Compound & Space group & Case & Theory & Remark & Result & observed \\
\hline
orthorhombic MnSAt & Pmmn, No. 59 & - & r2SCAN+rVV10 & - & minimum manganese–sulfur bond distance d_min 2.43 Å; minimum manganese–astatine bond distance d_min 2.88 Å & - \\
orthorhombic Ir₅Mo & Cmmm, No. 65 & - & DFT-PBEsol & - & lowest ω_opt(Γ) (< 0 if imaginary) 106.5 cm⁻¹ & - \\
cubic ScPdBa₂O₆ & Fm-3m, No. 225 & - & DFT (r2SCAN) & - & λ at the reflectance dip 390 nm; R at the reflectance dip 18 % & - \\
Y3Al2Ge4 & C2/m & - & DFT (r2SCAN) & - & worst-axis ρ0λ 37.4 ×10⁻¹⁶ Ω m² & - \\
melt-quenched amorphous Sr₀.₂Ti₀.₂O₀.₆ & - & gallium replacing titanium, avg. over sites & hybrid DFT (HSE06) & this method failed its lab check; a learned potential made the glass & transition level ε(-/0) measured from the VBM 1.20 eV; transition level ε(-/0) measured down from the CBM 3.61 eV & - \\
wurtzite CdO & P63mc & - & r2SCAN, an upper bound & - & E_nonpolar − E_polar -29.6 meV/atom; energy barrier for polarization reversal 34.2 meV/atom & - \\
orthorhombic Mo₂O₁₁P₂ & Pnma, No. 62 & fluorine replacing oxygen, 4c site at fractional coordinates (0.05, 0.25, 0.08), growth optimized for forming this defect & r2SCAN with HSE06 band edges & - & defect formation energy at the valence band maximum (q = +1) -2.30 eV; defect formation energy at the valence band maximum (q = 0) 0.47 eV & - \\
orthorhombic AlBiBa₂S₅ & Pnma, No. 62 & gap: own, wavelength: 248, period: 100, width: 30, height: 150 & r2SCAN, with independent particles & - & film RI at 248 nm 2.60; 248 nm k value of the film 1.20 & - \\
tetragonal ordered Cd₀.₂₅Zn₀.₇₅O & P-4m2, No. 115 & - & DFT (r2SCAN) & doubtful: two programs disagree under PBEsol & κL,c(300 K) 8.613 W/(m·K) & - \\
rhombohedral NbMgLa₂O₆ & R-3, No. 148 & - & DFT (r2SCAN) & - & ∂Eg/∂p 3.1 meV/GPa; theoretical band-gap deformation potential dE_g/d ln V -0.49 eV; theoretical derivative of the smallest direct gap with respect to ln V -1.02 eV; d ln μ/d ln V of the magnetic moment μ 0.24; bulk modulus 159 GPa & - \\
orthorhombic Hf₅Ge₂Si₂ & Cmce, No. 64 & - & DFT (r2SCAN) & - & N(EF) 0.58 per eV per atom & - \\
melt-quenched amorphous Ta₂O₅/Al₂O₃-doped SiO₂ (14.7 mol% Ta₂O₅ and 2.9 mol% Al₂O₃) & - & - & a learned potential & - & mass density 3.373 g/cm³; number density 63.039 atoms/nm³; cation coordination number (average) 4.268 & - \\
rhombohedral Cu₉ScY₂ & R-3m, No. 166 & - & SevenNet-0 (machine-learned potential) & - & VRH shear modulus G 24.67 GPa; Hill Young's modulus EH 68.50 GPa; elastic stiffness c11 134.1 GPa; elastic stiffness c12 87.39 GPa; elastic stiffness c13 80.12 GPa; elastic stiffness c33 155.2 GPa & - \\
ScZr2 & C2/m & - & DFT (r2SCAN) & - & Vzz at the Sc nucleus 2.42 ×10²¹ V/m²; EFG asymmetry parameter η at the Sc site 0.74; abs(CQ) for Sc 12.9 MHz; highest-frequency Sc NQR line 2.60 MHz & - \\
triclinic PuCuLi₂Cl₈ & P-1, No. 2 & - & r2SCAN+rVV10 & - & energy above hull (E_hull) 60 meV/atom; atomization energy per atom 3.54 eV per atom; ρ 3.65 g/cm³; DFT+SOC formation energy -1.754 eV per atom & - \\
rhombohedral CaGeS₃O₁₂ & R3c, No. 161 & - & DFT (r2SCAN) & - & G 32.5 GPa; elastic modulus (E) 84.6 GPa; ν 0.30; ρ 2.92 g/cm³; bulk modulus 71.4 GPa; universal elastic anisotropy (AU) 2.1 & - \\
trigonal ZnLiAgTe₂ & P3m1, No. 156 & in the unit cell of NaLiZnTe₂ & DFT (r2SCAN) & without LO-TO splitting & top zone-centre optical mode 303 cm⁻¹ & - \\
orthorhombic Ga₃Hf₂ & Cmcm, No. 63 & -0.75% strain applied along the [010] axis & DFT (r2SCAN) & - & theoretical band-gap energy 0.00 eV & - \\
cubic SnIrZr₆ & Pm-3, No. 200 & - & DFT (r2SCAN) & - & reflectivity (450 nm) 60 %; reflectivity (550 nm) 63 %; reflectivity (633 nm) 70 %; reflectivity (650 nm) 69 % & - \\
orthorhombic AlGa₃P₂As₂ & Fmm2, No. 42 & - & WC & - & formation enthalpy -0.38 eV per atom & - \\
trigonal TiPtTe₃S & P3m1, No. 156 & - & v2-sregTM & - & theoretical band-gap energy 0.00 eV & - \\
RbMgSbCl6 & P312 & - & DFT (r2SCAN) & - & formation enthalpy -1.68 eV per atom & - \\
Bi2O3 & P-421c & +1% biaxial strain in the (001) plane & PET-OMAD-S (machine-learned potential) & - & strain energy 0.612 meV/atom; mean biaxial stress (tension positive) 0.574 GPa & - \\
monoclinic VAlY₂O₆ & P2₁/c, No. 14 & - & DFT (r2SCAN) & - & formation enthalpy -3.47 eV per atom & - \\
tetragonal BiAgF₄ & I4₁/amd, No. 141 & - & r2SCAN shifted to the HSE06 gap with spin–orbit coupling & - & n⊥c (λ = 589 nm) 1.82; refractive index at 589 nm for light polarized along c 1.83 & - \\
tetragonal ZnCdMg₆O₈ & P4/mmm, No. 123 & oxygen vacancy, Wyck. 2f, x/a = 0, y/b = 0.5, z/c = 0 & r2SCAN with HSE06 band edges & further charges may be stable & unpaired electron count at charge +2 0.00; unpaired electron count at charge +1 1; unpaired electron count at charge 0 0.00 & - \\
β-Ag₂Te & P2₁/c, No. 14 & - & DFT (r2SCAN) & - & bulk modulus K 58 GPa & bulk modulus 66.48 GPa (monoclinic beta-Ag2Te, powder, 300 K, high-pressure XRD) \\
orthorhombic InCu₃ & Pmmn, No. 59 & - & hybrid DFT (HSE06) & - & theoretical band-gap energy 0.00 eV & - \\
tetragonal CdZnTe₂(001) [zincblende (100)] on zinc-blende AlSb(100), fit 2 & - & - & r2SCAN+rVV10 with dielectric-dependent hybrid r2SCAN band edges & not checked against measurements & valence band step from the substrate to the film -0.17 eV; conduction band step from the substrate to the film -0.04 eV & - \\
tetragonal Mo₃Ta₅ & P4/mmm, No. 123 & - & DFT (r2SCAN) & - & atomic volume 17.0 Å^3/atom & - \\
CrTa2O5N & Cmmm & - & r2SCAN+U & - & minimum tantalum–nitrogen bond distance d_min 1.94 Å; minimum tantalum–oxygen bond distance d_min 1.96 Å; minimum chromium–oxygen bond distance d_min 1.99 Å; minimum chromium–nitrogen bond distance d_min 2.00 Å & - \\
tetragonal PbSnZnBeAs₄ & I-4, No. 82 & - & hybrid DFT (HSE06) & - & theoretical band-gap energy 0.43 eV & - \\